Simulation summary

Ca2Mn3O8 (#12) by hybrid DFT (HSE06) -> calculated smallest valence-to-conduction band separation at the same k-point 3.45 eV
Cs2NaLaI6 (#225) by hybrid DFT (HSE06) -> total magnetic moment per atom 0.00 μ_B/atom
Ti2W5 (R-3m) by DFT (r2SCAN) -> ratio of absorption cross-section to particle volume for a small sphere suspended in water at wavelengths of 400 to 700 nm 12 μm²/μm³, ratio of absorption cross-section to particle volume for a small sphere suspended in water at wavelengths of 700 to 1350 nm 4.4 μm²/μm³
OsSbSe (#14), at 600 K by DFT (r2SCAN) -> phonon frequency below which 50% of the heat is carried for a grain size of 100 nm 86 cm^-1, phonon frequency below which 90% of the heat is carried for a grain size of 100 nm 151 cm^-1
Ir3PtRh4 (R-3m) by r2SCAN+SOC -> volume per atom 14.1 A^3/atom
PbCd2Br6 (#12) by r2SCAN + SOC -> spin-orbit-induced spin splitting in the valence band 0.00 meV, linear-in-k valence-band spin-splitting parameter 0.00 eV Å, SOC-induced conduction-band spin splitting 0.00 meV, SOC-induced spin-splitting parameter α (conduction band) 0.00 eV Å
InSb (indium monoantimonide) (#53), -1.5% uniaxial strain along [001] by DFT (PBEsol) -> volume per atom 27.1 A^3/atom [measured: unstrained InSb (F-43m): volume = 34.12 Å³/atom (diffraction)]
Ca3Rh2As3 (#63) by DFT (r2SCAN) -> bulk resistivity times mean free path along the axis where the product is largest 38.3 ×10⁻¹⁶ Ω m²
In2AlN3 (#36), Sn replacing In (Sn_In) by r2SCAN with HSE06 band edges -> (+/0) CTL above the VBM 2.04 eV, donor ionization energy (+/0) 0.02 eV
SrAgTeF (#129) by DFT (r2SCAN) -> heat of formation -2.16 eV per atom
Ca2Bi (#139), at 600 K by r2SCAN+rVV10 -> ω at 50% κ_ph accumulation 36 cm^-1, ω at 90% κ_ph accumulation 177 cm^-1
Cu2Ga2O5 (#160) by DFT (r2SCAN) -> mass density 5.947 g cm⁻³, mean nearest-neighbour (NN) spacing 1.936 Å, cell parameter a 3.119 Å, c-axis lattice parameter 34.45 Å, average Cu-site bond length (4 nearest neighbors) 1.963 Å
Yb3Si5 (#189) by DFT (r2SCAN) -> bare Drude plasma energy 2.84 eV, lowest bare plasma energy over all polarisations 2.64 eV, position of the lowest plasmon resonance 16.26 eV, solar absorptance of an opaque sample 47 %, visible light transmittance of a 10 nm film 22 %, hyperbolic bandwidth 0.00 eV
NiP (nickel monophosphide) (#36) by DFT (r2SCAN) -> bulk resistivity times mean free path along the axis where the product is largest 34.8 ×10⁻¹⁶ Ω m²
M'-yttrium orthotantalate (#13) by DFT (r2SCAN) -> EFG tensor eigenvalue V_zz for Y -4.36 ×10²¹ V/m², η_Q(Y) 0.23, EFG tensor eigenvalue V_zz for Ta -29.5 ×10²¹ V/m², η_Q(Ta) 0.20, abs(C_Q) for Ta 2260 MHz, Ta NQR frequency ν_NQR (highest line) 482 MHz
Tm2Rh3Ge5 (#15) by DFT (r2SCAN) -> per-atom electron population of the occupied Ge(4p) states 2.8, E_F-referenced center of mass of the occupied Ge 4p partial DOS -3.84 eV